Calculated properties

tetragonal LaMnGe (P4/nmm), +2% uniaxial strain along [001] by r2SCAN+SOC → electronic density of states near the Fermi level (within about 0.2 eV) 0.915 states/eV per atom, largest single-site spin moment (m_max) 3.439 μ_B, highest atom-resolved orbital moment mL in absolute value 0.004 μ_B [experiment: unstrained LaMnGe (P4/nmm): ordered moment = 3.58 μB (for Mn, 2 K, neutron powder diffraction)]
cubic PdAuSn (F-43m) by r2SCAN meta-GGA → electronic density of states near the Fermi level (within about 0.2 eV) 0.454 states/eV per atom, average band velocity magnitude at EF 9.705 10⁵ m/s
hexagonal TiMoS4 (P-6m2), +2% biaxial strain in the (0001) plane, other dimensions held by r2SCAN meta-GGA → electronic density of states near the Fermi level (within about 0.2 eV) 0.347 states/eV per atom
orthorhombic BaNi2Si (Pmmn) by r2SCAN meta-GGA → electronic density of states near the Fermi level (within about 0.2 eV) 0.444 states/eV per atom
Hf4NiAl (P4/mcc), (101) surface, 6.1 Å film by DFT (PBEsol) → electronic density of states near the Fermi level (within about 0.2 eV) 1.235 states/eV per atom
tetragonal NbTa2Fe3 (P4/mmm) by TPSS → electronic density of states near the Fermi level (within about 0.2 eV) 0.795 states/eV per atom, degree of spin polarisation around EF 64.33 %, largest single-site spin moment (m_max) 1.269 μ_B
tetragonal Y4RuCu3 (P4/mmm) by HSE06 hybrid DFT → electronic density of states near the Fermi level (within about 0.2 eV) 0.541 states/eV per atom
tetragonal Ti3In (I4/mmm) by DFT (PBEsol) → electronic density of states near the Fermi level (within about 0.2 eV) 0.953 states/eV per atom, average band velocity magnitude at EF 2.450 10⁵ m/s
tetragonal CrPt3 (I4/mmm) by mBEEF → electronic density of states near the Fermi level (within about 0.2 eV) 1.213 states/eV per atom, degree of spin polarisation around EF 39.92 %, largest single-site spin moment (m_max) 3.063 μ_B [experiment: CrPt3 (Pm-3m): ordered moment = 2.88 μB (for Cr, polarized neutron diffraction)]
HfCoGe2 (P4/nmm) by r2SCAN meta-GGA → electronic density of states near the Fermi level (within about 0.2 eV) 0.429 states/eV per atom
cubic palladium (Pd) (Fm-3m) by LDA (VWN) → electronic density of states near the Fermi level (within about 0.2 eV) 2.270 states/eV per atom, average band velocity magnitude at EF 2.897 10⁵ m/s, orientationally averaged unscreened plasma frequency 7.296 eV, direction-averaged ρλ 4.134 10⁻¹⁶ Ω m² [experiment: plasma energy = 5.5 eV]
Ti2SiN (R-3m) by HSE06 hybrid DFT → electronic density of states near the Fermi level (within about 0.2 eV) 0.512 states/eV per atom, average band velocity magnitude at EF 5.138 10⁵ m/s